When As2BaHf (space group No. 166) is calculated with PET-OMat-S (machine-learned potential), the arithmetic mean of the Voigt and Reuss shear moduli is 37.52 GPa, the E_Hill is 94.37 GPa, the C11 is 107.5 GPa, the C12 is 32.99 GPa, the C13 is 47.25 GPa and the C33 is 116.9 GPa.
When a (100)-oriented surface of HfSe2SnTe2 (space group No. 12) (6.2 Å slab) is calculated with r2SCAN (remark: doubtful: it includes the strain energy of another functional's geometry), the surface energy is -0.02 J m⁻².
When interstitial Y in YAuS2 (space group R-3m) (in the growth that favours it most) is calculated with r²SCAN+rVV10 with HSE06 band edges (remark: further charges may be stable), the defect formation energy of the +3 charge state for EF at the valence band edge is 0.15 eV, the defect formation energy of the +2 charge state for EF at the valence band edge is 1.10 eV and the defect formation energy of the +1 charge state for EF at the valence band edge is 1.85 eV.
We ran r2SCAN on Ba2CuS3 (space group No. 71) and found that its density ρ is 4.46 g/cm3, its ΔE vs. competing phases is 41 meV per atom, its cohesive energy (E_coh) is 4.48 eV/atom and its electronic DOS g(EF) is 0.11 per eV per atom.
When C3Na4NpO11 (space group No. 9) is calculated with r²SCAN+U, the net spin moment is 0.05 μ_B/atom.
When Nb3Sb2Te5 (space group I-43m) is calculated with HSE06 + spin-orbit coupling, the thermoelectric power of the undoped crystal at 600 K with density-of-states scattering is -675 μV K⁻¹ and the thermoelectric power of the undoped crystal at 900 K with density-of-states scattering is -287 μV K⁻¹.
When IrLaNi (space group No. 187) is calculated with r2SCAN, the n(La 5d) per atom summed over filled states is 2.1, the occupied La 5d band centre relative to EF is -2.54 eV, the n(La 4f) per atom summed over filled states is 0.2, the occupied La 4f band centre relative to EF is -1.62 eV, the n(Ni 3d) per atom summed over filled states is 8.8 and the occupied Ni 3d band centre relative to EF is -1.74 eV.
We ran r2SCAN on Ni9Re7 (space group No. 139) and found that its modulus of rigidity is 113 GPa and its E-modulus is 301 GPa.
When a hexagonal CdSe(11-20)/tetragonal SrZnF4(112) heterostructure is calculated with r²SCAN+rVV10 with HSE06 band edges, the valence band offset (CdSe relative to SrZnF4) is 3.43 eV and the conduction band offset (CdSe relative to SrZnF4) is -2.76 eV.
We ran r²SCAN+rVV10 on C28H38Br2Cu2N2P2PtS2 (space group P-1) and found that its n(S 3p) per atom summed over filled states is 3.8, its sulfur 3p band centre (filled states only, valence band top at zero) is -3.24 eV, its n(Br 4p) per atom summed over filled states is 5.6 and its bromine 4p band centre (filled states only, valence band top at zero) is -2.80 eV.
We ran r2SCAN on CoPt (space group No. 51) and found that its formation enthalpy is -0.13 eV/atom. Measurements on CoPt (P4/mmm) find a formation enthalpy of -25 kJ/mol (thermochemical compilation).
We ran r2SCAN on double perovskite Ba2MgWO6 (space group Fm-3m) (at 600 K) and found that its 50% thermal conductivity accumulation frequency is 73 cm⁻¹ and its 90% thermal conductivity accumulation frequency is 327 cm⁻¹.
We ran r²SCAN+rVV10 on I2OW (space group No. 6) and found that its net spin moment is 0.00 μ_B/atom.
We ran r²SCAN+U+rVV10 on tolbachite (CuCl2) (space group C2/m) and found that its TCW is -5.8 K. Measurements on it find a Curie-Weiss temperature of -109 K (magnetic susceptibility).
We ran r²SCAN + spin-orbit coupling on Ag3SbO4 (space group P4122) (remark: The undoped crystal's own electrons and holes change the coefficient by 10 μV/K or more up to 10¹⁹ per cm³ at 300 K, up to 10²⁰ at 600 K and up to 10²¹ at 900 K, and the second set's often at heavier doping and lower temperature too. Those values, of which some even have their sign reversed, hang on the gap, and on giving electrons and holes the same relaxation time. r2SCAN usually makes a gap too narrow. HSE06 gives these bands a gap of 1.04 eV) and found that its thermoelectric power of the undoped crystal at 300 K with density-of-states scattering is -403 μV K⁻¹, its thermoelectric power of the undoped crystal at 600 K with density-of-states scattering is -216 μV K⁻¹ and its thermoelectric power of the undoped crystal at 900 K with density-of-states scattering is -162 μV K⁻¹.
When Ba2O6SrW (space group No. 148) is calculated with r2SCAN, the low-frequency dielectric constant is 28.4.
We ran HSE06 on a N vacancy defect (Vac_N) in LiN3Si2 (space group No. 36) (Wyckoff site 4a, x = 0, y = 0.23, z = 0.57) (remark: further charges may be stable) and found that its E(-/3-) - E_VBM is 5.59 eV and its E_CBM - E(-/3-) is 0.91 eV.
When CoSbO2(PO4) (space group P21/c) is calculated with r²SCAN+U+rVV10, the density ρ is 5.10 g/cm3 and the ΔE vs. competing phases is 76 meV per atom.
When Ge3Li4Sr (space group No. 123) is calculated with PBEsol, the volume per atom is 20.3 Å3/atom.
When La2MgO6Zr (space group No. 148) (ε_biax = +0.5% in the (0001) plane) is calculated with MACE-MPA-0 (machine-learned potential), the ΔE vs. the undeformed cell is 0.679 meV per atom and the average in-plane stress (tensile positive) is 1.603 GPa.
When Co3NiV12 (space group No. 47) is calculated with r2SCAN, the net spin moment is 0.00 μ_B/atom.
When P41212 Ti5Si4(001) on P-4m2 AlGaAs2(100) [zincblende (110)] is calculated with r²SCAN+rVV10 with HSE06 band edges (remark: this method failed a lab check: a barrier's change between two metals on one substrate), the Ec − EF at the interface is 0.74 eV and the EF − Ev at the interface is 1.01 eV.
We ran r²SCAN+U on NiO6Pt2Zn (space group No. 65) and found that its average vibrational frequency of the zinc atoms is 151 cm⁻¹, its average vibrational frequency of the nickel atoms is 294 cm⁻¹, its average vibrational frequency of the platinum atoms is 207 cm⁻¹ and its average vibrational frequency of the oxygen atoms is 530 cm⁻¹.
We ran the study of doping limits (r²SCAN, against HSE06's band edges) on Au2BaO4 (space group No. 88) and found that its n-type doping limit below the CBM is -0.35 eV.